compound & method & volume of the conventional unit cell \\
\hline
Na4NpO5 (β, I4/m, 20 atoms per cell) & experiment & 259.6 Å³, or 12.98 Å³ per atom \\
LaRu4As12 (Im-3, Z = 2) & experiment & 615.9 Å³, or 18.11 Å³ per atom \\
CoAs3 (cubic, Im-3, 32 atoms per cell) & experiment & 547.3 Å³, or 17.10 Å³ per atom \\
LuSeF (P63/mmc, Z = 4, powder X-ray diffraction) & experiment & 243.8 Å³, or 20.32 Å³ per atom \\
MnBe2 (hexagonal, P63/mmc, Z = 4) & experiment & 107.7 Å³, or 8.98 Å³ per atom \\
Sr2NiO3Cl (P4/nmm, 14 atoms per cell, 4 K, neutron powder diffraction) & experiment & 211.7 Å³, or 15.12 Å³ per atom \\
ErTc2 (MgZn2 type (C14), P63/mmc, 12 atoms per cell) & experiment & 217.1 Å³, or 18.09 Å³ per atom \\
Na5Hf2F13 (C2/m, Z = 2, 293 K, diffraction) & experiment & 536.2 Å³, or 13.40 Å³ per atom \\
Nb2PC (P63/mmc, Z = 2, powder) & experiment & 107.1 Å³, or 13.39 Å³ per atom \\
KCl (NaCl type, Fm-3m, Z = 4) & experiment & 246.5 Å³, or 30.81 Å³ per atom \\
Ba3CaNb2O9 (P-3m1, Z = 1, powder X-ray diffraction) & experiment & 220.1 Å³, or 14.67 Å³ per atom \\
W (bcc, Im-3m, 2 atoms per cell, 293 K) & experiment & 31.49 Å³, or 15.75 Å³ per atom \\
SmCoGa5 (P4/mmm, 7 atoms per cell, X-ray powder diffraction) & experiment & 123.4 Å³, or 17.62 Å³ per atom \\
PbI2 (2H, P-3m1, 3 atoms per cell) & experiment & 125.5 Å³, or 41.84 Å³ per atom \\
AlN (wurtzite, P63mc, 4 atoms per cell) & experiment & 41.78 Å³, or 10.45 Å³ per atom \\
IrO2 (P42/mnm, Z = 2, powder, X-ray diffraction peak positions) & experiment & 63.81 Å³, or 10.64 Å³ per atom \\
NaScB2O5 (P21/c, Z = 4, 293 K, diffraction) & experiment & 398 Å³, or 11.06 Å³ per atom \\
CdS (cubic, F-43m, 8 atoms per cell, powder) & experiment & 196.2 Å³, or 24.53 Å³ per atom \\
PbFCl (matlockite, P4/nmm, 6 atoms per cell) & experiment & 120.6 Å³, or 20.10 Å³ per atom \\
C12H8N (P-1, 42 atoms per cell, 293 K, diffraction) & experiment & 442.2 Å³, or 10.53 Å³ per atom \\
PuS (Fm-3m, 8 atoms per cell, 300 K) & experiment & 169.7 Å³, or 21.21 Å³ per atom \\
Sb2O3 (alpha, cubic senarmontite, Fd-3m, 80 atoms per cell, 20 K, powder neutron diffraction) & experiment & 1371 Å³, or 17.13 Å³ per atom \\
ZnTe6O13 (R-3, hexagonal axes, Z = 6, 86 K, diffraction) & experiment & 1683 Å³, or 14.03 Å³ per atom \\
Ba3Si2B6O16 (P-1, 27 atoms per cell, 298 K, diffraction) & experiment & 310.1 Å³, or 11.49 Å³ per atom \\